DFT results

When ScCuAg2 (I-4m2) is calculated with r2SCAN, the E_hull is 109 meV atom⁻¹, the atomisation energy per atom is 3.55 eV per atom, the total density of states (TDOS) at EF is 0.40 per eV per atom, the band-structure Sommerfeld coefficient γ_band is 3.72 mJ/(mol K²) and the ρ_calc is 8.05 g/cm^3.
We ran r2SCAN on CuRhSrSb₂ (P4/nmm) and found that its E_hull is 47 meV atom⁻¹, its atomisation energy per atom is 3.91 eV per atom, its total density of states (TDOS) at EF is 0.42 per eV per atom, its band-structure Sommerfeld coefficient γ_band is 4.95 mJ/(mol K²), its ρ_calc is 7.39 g/cm^3 and its E_form (SOC) is -0.660 eV per atom.
When Ca6IrAu2 (P21/c) is calculated with r2SCAN, the E_hull is 56 meV atom⁻¹, the atomisation energy per atom is 3.45 eV per atom, the total density of states (TDOS) at EF is 0.47 per eV per atom, the band-structure Sommerfeld coefficient γ_band is 9.90 mJ/(mol K²), the ρ_calc is 5.05 g/cm^3 and the E_form (SOC) is -0.497 eV per atom.
When rock salt lanthanum monosulphide is calculated with r2SCAN, the SC gap is 0.051 meV, the superconducting London penetration depth is 40 nm, the coherence length ξ is 2100 nm, the phonon-enhanced Sommerfeld coefficient is 4.1 mJ/(K² mol of formula units), the D(EF) including both spins is 0.61 per eV per atom and the unscreened plasma frequency is 5.8 eV. In experiments on it, the Sommerfeld coefficient is 3.28 mJ/(mol K²).
When AlIrRhY₂ (Imm2) is calculated with r2SCAN, the E_hull is 0.0 meV atom⁻¹, the atomisation energy per atom is 5.85 eV per atom, the total density of states (TDOS) at EF is 0.49 per eV per atom, the band-structure Sommerfeld coefficient γ_band is 5.80 mJ/(mol K²), the ρ_calc is 8.25 g/cm^3 and the E_form (SOC) is -0.968 eV per atom.
We ran r2SCAN on AgGaCr4Se8 (F-43m) and found that its phonon entropy at 50 K is 46 J/(mol K), its phonon entropy at 100 K is 151 J/(mol K), its phonon entropy at 200 K is 335 J/(mol K), its phonon entropy at 298 K is 461 J/(mol K), its phonon entropy at 600 K is 696 J/(mol K) and its phonon entropy at 1000 K is 872 J/(mol K).
When tetragonal Mo2B (I4/mcm) is calculated with r2SCAN, the E_hull is 24 meV atom⁻¹, the atomisation energy per atom is 6.14 eV per atom, the total density of states (TDOS) at EF is 0.66 per eV per atom, the band-structure Sommerfeld coefficient γ_band is 4.68 mJ/(mol K²) and the ρ_calc is 9.24 g/cm^3. When Mo2B (I4/mcm) is measured, the Sommerfeld coefficient is 8.52 mJ/(mol K²) and the density is 9.3 g/cm³.
We ran r2SCAN on InRhZr (Pnma) and found that its E_hull is 50 meV atom⁻¹, its atomisation energy per atom is 5.21 eV per atom, its total density of states (TDOS) at EF is 0.49 per eV per atom, its band-structure Sommerfeld coefficient γ_band is 3.42 mJ/(mol K²) and its ρ_calc is 8.83 g/cm^3.
We ran PET-OMAD-S (machine-learned potential) on AlB2-type yttrium diboride (YB2) and found that its linear CTE α_avg (300 K) is 7.409 ppm/°C, its Grüneisen γ(300 K) is 1.351, its Cp at 300 K is 54.57 J/(mol K) and its absolute entropy at 298.15 K is 45.84 J/(mol K). Experiment gives it a linear thermal expansion coefficient of 8.5 10⁻⁶/K (along c, 300 to 900 K).
When Al₄ScCa (F4̄3m) is calculated with r2SCAN, the E_hull is 45 meV atom⁻¹, the atomisation energy per atom is 3.81 eV per atom, the total density of states (TDOS) at EF is 0.54 per eV per atom, the band-structure Sommerfeld coefficient γ_band is 7.68 mJ/(mol K²) and the ρ_calc is 2.74 g/cm^3.
When L21 GaNi₂V is calculated with PBEsol+DMFT, the Sommerfeld coefficient γ is 10.060 mJ/(mol K²).
When Y₂N (R3̄m) is calculated with r2SCAN+rVV10, the E_hull is 81 meV atom⁻¹, the atomisation energy per atom is 5.77 eV per atom, the total density of states (TDOS) at EF is 0.34 per eV per atom, the band-structure Sommerfeld coefficient γ_band is 2.40 mJ/(mol K²) and the ρ_calc is 5.07 g/cm^3.
We ran PBEsol+DMFT on Ni₄PdCo₃ (C2/m) (+1% biaxial strain in the (100) plane) and found that its Sommerfeld coefficient γ is 194.80 mJ/(mol K²).
We ran r2SCAN on Al₂Sr₂Si₃ (C2/m) and found that its E_hull is 50 meV atom⁻¹, its atomisation energy per atom is 3.91 eV per atom, its total density of states (TDOS) at EF is 0.36 per eV per atom, its band-structure Sommerfeld coefficient γ_band is 5.88 mJ/(mol K²) and its ρ_calc is 3.03 g/cm^3.
When copper (Cu) is calculated with r2SCAN, the specific heat capacity at 300 K is 0.383 kJ/(kg K) and the electronic heat capacity is 0.2 J/(mol K).
When AlLa₆Si₂ (Immm) is calculated with r2SCAN, the E_hull is 20 meV atom⁻¹, the atomisation energy per atom is 4.55 eV per atom, the total density of states (TDOS) at EF is 0.80 per eV per atom, the band-structure Sommerfeld coefficient γ_band is 16.92 mJ/(mol K²) and the ρ_calc is 5.50 g/cm^3.
We ran r2SCAN on MgAu2Sn (Pm) and found that its E_hull is 73 meV atom⁻¹, its atomisation energy per atom is 3.28 eV per atom, its total density of states (TDOS) at EF is 0.34 per eV per atom, its band-structure Sommerfeld coefficient γ_band is 3.20 mJ/(mol K²), its ρ_calc is 11.04 g/cm^3 and its E_form (SOC) is -0.328 eV per atom.
We ran r2SCAN on TiNb3 (Fm-3m) and found that its E_hull is 43 meV atom⁻¹, its atomisation energy per atom is 5.95 eV per atom, its total density of states (TDOS) at EF is 1.44 per eV per atom, its band-structure Sommerfeld coefficient γ_band is 13.56 mJ/(mol K²) and its ρ_calc is 7.60 g/cm^3. In experiments on Ti0.25Nb0.75 (alloy, Im-3m), the Sommerfeld coefficient is 10.22 mJ/(mol K²) (low-temperature specific heat).
When U2Mn3Si5 (P4/mnc) is calculated with r2SCAN, the E_hull is 0.0 meV atom⁻¹, the atomisation energy per atom is 4.83 eV per atom, the total density of states (TDOS) at EF is 0.74 per eV per atom, the band-structure Sommerfeld coefficient γ_band is 17.5 mJ/(mol K²), the ρ_calc is 8.40 g/cm^3 and the E_form (SOC) is -0.449 eV per atom. In the lab, it shows a density of 8.45 g/cm³ (tetragonal, directly measured, not X-ray).
When magnesite (MgCO3) (R-3c) is calculated with PBEsol, the lowest ω_opt(Γ) (< 0 if imaginary) is 213.3 cm⁻¹, the linear CTE α_avg (300 K) is 10.90 ppm/°C, the Grüneisen γ(300 K) is 1.323, the Cp at 300 K is 76.50 J/(mol K) and the absolute entropy at 298.15 K is 65.50 J/(mol K). When MgCO3 (R-3c) is measured, the linear thermal expansion coefficient is 11 10⁻⁶/K (calcite type, mean, one-third of volume expansion), the Grüneisen parameter is 1.4 (magnesite, macroscopic thermodynamic value), the heat capacity is 75.5 J/(mol K) (298.15 K, evaluated table of thermochemical data) and the standard entropy is 65.7 J/(mol K) (298 K).
When FeOsSrSe₆ (P3̄1m) is calculated with PBEsol+DMFT (remark: not the ground state), the Sommerfeld coefficient γ is 36.441 mJ/(mol K²).
We ran r2SCAN on GaTi₃N (P4/mbm) and found that its E_hull is 75 meV atom⁻¹, its atomisation energy per atom is 5.44 eV per atom, its total density of states (TDOS) at EF is 0.58 per eV per atom, its band-structure Sommerfeld coefficient γ_band is 6.80 mJ/(mol K²) and its ρ_calc is 5.52 g/cm^3.
We ran r2SCAN on Ni5Al3 with Pd on 3 of 15 Ni sites and In on 4 of 9 Al sites (remark: it fails the test of stability) and found that its reaction volume change ΔV/V0 (elements → compound) is -11.33 %, its formation energy relative to the pure elements is -0.3889 eV/atom and its E_hull (compound itself excluded from the hull) is 0.1103 eV/atom.
We ran r2SCAN on ordered LaAgGe₀.₅Si₀.₅ (P3m1) and found that its E_hull is 2 meV atom⁻¹, its atomisation energy per atom is 4.36 eV per atom, its total density of states (TDOS) at EF is 0.11 per eV per atom, its band-structure Sommerfeld coefficient γ_band is 0.75 mJ/(mol K²) and its ρ_calc is 6.89 g/cm^3.